Within r2SCAN meta-GGA, Ba3Pd2Zn4 in C2/m is found to have a cell volume per atom of 27 Å^3/atom.

LaZr2Ag in P4mm was studied in r2SCAN meta-GGA, where its cell volume per atom equals 25 Å^3/atom.

InSbTe3 in Cm was studied in r²SCAN+D3(BJ), where its cell volume per atom equals 32 Å^3/atom.

TiRh4Pt4 in Cm was studied in r2SCAN meta-GGA, where its cell volume per atom equals 15 Å^3/atom.

CsAm(SO4)2 in P-3 was studied in r2SCAN meta-GGA, where its cell volume per atom equals 18 Å^3/atom.

Ni2AuCd in P4/mmm (uniaxial strain ∥ [100]: +1%) was studied in HSEsol+SOC, where its cell volume per atom equals 14 Å^3/atom.

Pt5PdCo6 in Immm (+0.8% biaxial strain in the (001) plane) was studied in r2SCAN meta-GGA, where its cell volume per atom equals 13 Å^3/atom.

WIr2Zn2 in Cmmm was studied in r2SCAN meta-GGA, where its cell volume per atom equals 15 Å^3/atom.

Within r2SCAN meta-GGA, Cr5B3 in I4/mcm is found to have a cell volume per atom of 9 Å^3/atom. In the lab, it shows a volume of 9.91 Å³/atom (diffraction).

Within r2SCAN meta-GGA, AuInS2 in P2/c is found to have a cell volume per atom of 23 Å^3/atom.

RhPd12Ag3 in P4/mmm was studied in r2SCAN meta-GGA, where its cell volume per atom equals 15 Å^3/atom.

Within r²SCANh, Li2Ba6Ti16O39 in C2/m is found to have a cell volume per atom of 13 Å^3/atom.